Calculations on half-Heusler NbFeBi with DFT-PBEsol yield a second-order elastic constant C44 of 43.81 GPa, a Hill-averaged Poisson ratio of 0.332, a longitudinal sound velocity vl (polycrystalline) of 4.741 km s⁻¹, a transverse wave speed cT in a polycrystalline solid of 2.380 km s⁻¹ and a θD from elastic constants of 302.9 K.
With r2SCAN50, we obtain for tetragonal Ba3 Cu2 O5 S2 Sc2 (I4/mmm, No. 139) (-2.25% [001] uniaxial strain, lateral dimensions fixed) a calculated direct gap Eg,dir of 5.886 eV. Measurements on unstrained Ba3 Cu2 O5 S2 Sc2 (I4/mmm) find a band gap of 3.27 eV (powder, diffuse reflectance).
Calculations on tetragonal Ca1 Cu2 Mg4 (P4_2/mnm, No. 136) with DFT-r2SCAN yield a CIE 1976 lightness of 92, a CIE 1976 a* coordinate of -2, a b* of 4 and a chroma (C*ab) of 4.
Calculations on cubic Mg6 O8 Ti1 (Fm-3m, No. 225) with DFT-r2SCAN yield an rms atomic displacement of magnesium per Cartesian direction at 298 K of 0.069 Å, an rms atomic displacement of titanium per Cartesian direction at 298 K of 0.057 Å and an rms atomic displacement of oxygen per Cartesian direction at 298 K of 0.065 Å.
With r2SCAN + spin-orbit coupling, we obtain for orthorhombic C4 Ir1 Sc3 (Immm, No. 71) (remark: The undoped crystal's own electrons and holes change the coefficient by 10 μV/K or more up to 10²¹ per cm³ at 300 K, up to 10²¹ at 600 K and up to 10²¹ at 900 K, and the second set's often at heavier doping and lower temperature too. Those values hang on the overlap, and on giving electrons and holes the same relaxation time. r2SCAN can close a real gap) an intrinsic electrical conductivity divided by the relaxation time at room temperature of 240 ×10¹⁸ per Ω m s, an intrinsic electrical conductivity divided by the relaxation time at 600 K of 240 ×10¹⁸ per Ω m s and an intrinsic electrical conductivity divided by the relaxation time at 900 K of 240 ×10¹⁸ per Ω m s.
With r2SCAN+rVV10, we obtain for the (001) surface of triclinic O13 Sc2 Te5 (P-1, No. 2) (terminated by Te (out of TeO), with O (out of TeO) and O beneath) an azimuthally averaged tensile surface stress of 0.0 N/m.
With DFT-HSE06, we obtain for coesite (SiO2) (-1.6% [001] uniaxial strain) (remark: doubtful: a label or description may not fit the structure that was computed) a calculated direct gap Eg,dir of 7.898 eV. Measurements on unstrained SiO2 (P42/mnm) find an optical gap of 8.75 eV (single crystal, 290 K, optical absorption threshold).
Calculations on tetragonal Au1 Ba1 Ga2 Ge1 (I4mm, No. 107) with DFT-r2SCAN yield a calculated band gap including spin-orbit coupling of 0.00 eV.